Task: estimate the PBEsol result for Mg₄Al₄Si₃ (Immm, orthorhombic).
Answer: atomic volume 18 Å³ per atom

Q: What does r2SCAN+D4 give for ArAs2 (P63/mmc)?
A: The atomic volume is 30 Å³ per atom.

As measured, MnSe (Fm-3m) has a volume of 20.66 Å³/atom (diffraction).
Q: What does HSE06+D3 give for rocksalt manganese selenide?
A: The atomic volume is 19 Å³ per atom.

Q: What does r2SCAN give for lanthanum disilicide (LaSi₂) (I4/mmm, tetragonal)?
A: The atomic volume is 26 Å³ per atom.

Task: estimate the PBEsol result for B3 beryllium sulfide (under an applied pressure of 12 GPa).
Answer: atomic volume 13 Å³ per atom

Q: What does optB86b-vdW give for InC₂N₃ (P1̄, triclinic)?
A: The atomic volume is 16 Å³ per atom.

Task: estimate the r2SCAN+rVV10 result for NaAgIn4Pb (P4/mmm).
Answer: atomic volume 25 Å³ per atom

When LaTe (Fm-3m) is measured, the volume is 33.22 Å³/atom (diffraction).
Task: estimate the LDA result for rock-salt LaTe (Fm-3m).
Answer: atomic volume 32 Å³ per atom

Task: estimate the r2SCAN result for CsSrCl3 (P213).
Answer: atomic volume 38 Å³ per atom

Task: estimate the r2SCAN result for Ba₂LaOsO₆ (R3̄, rhombohedral).
Answer: atomic volume 16 Å³ per atom

Task: estimate the r2SCAN result for CaYAgS3 (R3m).
Answer: atomic volume 23 Å³ per atom

Experiment gives Pb3V2O8 (R-3m) a volume of 16.27 Å³/atom (diffraction).
Q: What does r2SCAN give for lead orthovanadate (Pb₃V₂O₈) (P1̄, triclinic)?
A: The atomic volume is 15 Å³ per atom.

Q: What does LDA give for Nb₃Ru₂Al (P4/mmm, tetragonal)?
A: The atomic volume is 16 Å³ per atom.

In the lab, Cs2PdC2 (P-3m1) shows a volume of 29.02 Å³/atom (diffraction).
Task: estimate the r2SCAN+rVV10 result for Cs2PdC2 (P-3m1).
Answer: atomic volume 29 Å³ per atom

Task: estimate the PBEsol result for MgZrRuGa (F-43m).
Answer: atomic volume 17 Å³ per atom

Task: estimate the PBEsol result for YRh3Ga (Pm-3m).
Answer: atomic volume 18 Å³ per atom

Experimentally, Rb2PbCl6 (Fm-3m) has a volume of 29.63 Å³/atom (diffraction).
Q: What does PBEsol give for rubidium hexachloroplumbate (Rb₂PbCl₆) (Fm3̄m, cubic)?
A: The atomic volume is 29 Å³ per atom.

When Li (Fm-3m) is measured, the volume is 21.35 Å³/atom (diffraction).
Q: What does AM05 give for fcc lithium?
A: The atomic volume is 20 Å³ per atom.

Task: estimate the r2SCAN+rVV10 result for rubidium lead bromide (RbPbBr₃) (Pnma, orthorhombic).
Answer: atomic volume 35 Å³ per atom

In the lab, Ca2CoFeO5 (Pbcm) shows a volume of 12.24 Å³/atom (293 K, diffraction).
Q: What does r2SCAN+U give for Ca₂CoFeO₅ (Ima2, orthorhombic)?
A: The atomic volume is 12 Å³ per atom.

Task: estimate the r2SCAN result for Ca₂MnGe₂ (Cmcm, orthorhombic).
Answer: atomic volume 23 Å³ per atom

Task: estimate the PBEsol result for YScTa₂O₈ (P2, monoclinic).
Answer: atomic volume 12 Å³ per atom

In experiments on Nb3Se4 (P63/m), the volume is 21.48 Å³/atom (diffraction).
Task: estimate the r2SCAN result for Nb₃Se₄ (P6₃/m, hexagonal).
Answer: atomic volume 22 Å³ per atom

Measurements on LiAlGe (F-43m) find a volume of 17.81 Å³/atom (293 K, diffraction).
Task: estimate the PW91 result for LiAlGe (P4/nmm).
Answer: atomic volume 19 Å³ per atom